Computed values

compound, space group, case, theory, result, experimental value
Cd3Tl2Sb3, C2/m, -, r2SCAN+rVV10, Pugh ratio (K/G) 3.00; speed of longitudinal sound waves 2.81 km/s; v_t 1.35 km/s; average speed of sound 1.52 km/s; Debye temperature 147 K; minimum lattice thermal conductivity 0.32 W m⁻¹ K⁻¹, -
tetragonal AcNaPH, "P4/nmm, tetragonal", -, r2SCAN, mean atomic volume 20.9 Å³ per atom, -
orthorhombic ordered AgSn0.5Ge0.5S2, "Pmn2_1, orthorhombic", at T = 300 K, r2SCAN, frequency at which the normalised accumulated lattice thermal conductivity reaches 50% 22 cm^-1; frequency at which the normalised accumulated lattice thermal conductivity reaches 90% 73 cm^-1, -
GdScO3, Pnma, -, HSEsol, local spin moment on Gd 6.86 μB, -
Ba2Ge5Si3O18, P-6, electrons, r2SCAN + SOC, S at carrier concentration 1e+18 cm⁻³ and T = 300 K -402 μV/K; S at carrier concentration 1e+19 cm⁻³ and T = 300 K -212 μV/K; S at carrier concentration 1e+20 cm⁻³ and T = 300 K -68 μV/K, -
hexagonal PtRu5, "P-62m, hexagonal", -, r2SCAN, avg. Bader vol. (Ru) 13.4 Å3; avg. Bader vol. (Pt) 15.7 Å3, -
rhombohedral ordered In0.5Ga0.5CrO3, "R3, rhombohedral", -, r2SCAN+U and HSE06, "maximum thickness-shear-mode (TSM) coupling coefficient k² 2.7 %; maximum e_31,f 0.65 C/m2; largest piezoelectric energy harvesting (PEH) figure of merit 4.1 GPa", -
monoclinic Ti5BaO11, "P2_1/c, monoclinic", -, r2SCAN, mean atomic volume 11.9 Å³ per atom, volume = 11.77 Å³/atom (diffraction)
rhombohedral ordered ZnSe0.75S0.25, "R3m, rhombohedral", "Zn-site Ho, Wyckoff position 3a at (0, 0, 0.74), chemical potentials most favourable to the defect", r2SCAN with HSE06 band edges, ΔE_f(q = +1) with the Fermi energy at the VBM -0.41 eV; ΔE_f(q = 0) with the Fermi energy at the VBM 2.04 eV; ΔE_f(q = -1) with the Fermi energy at the VBM 4.98 eV, -
hexagonal ZnNi2Y, "P6_3/mmc, hexagonal", -, r2SCAN, Drude plasma energy ħΩ_p 4.46 eV; √⟨v_F²⟩ 4.77 ×10⁵ m/s; ρλ 12.3 ×10⁻¹⁶ Ω m²; smallest intraband plasma frequency 3.83 eV; largest principal plasma frequency 4.75 eV; resistivity scaling figure of merit ρλ for the best axis 11.3 ×10⁻¹⁶ Ω m², -
monoclinic BiAg2F6, "C2/m, monoclinic", -, r2SCAN shifted to the HSE06 gap, theoretical onset–gap separation (E_onset − E_gap) 0.00 eV; optical absorption edge at 10 μm⁻¹ (direct transitions only) 0.88 eV; maximum theoretical PV efficiency for a 0.5-micrometer-thick absorber (direct absorption only) 24.3 %, -
trigonal V3Te4Se2, "P3m1, trigonal", -, r2SCAN+rVV10, total magnetic moment per atom 0.00 μB per atom, -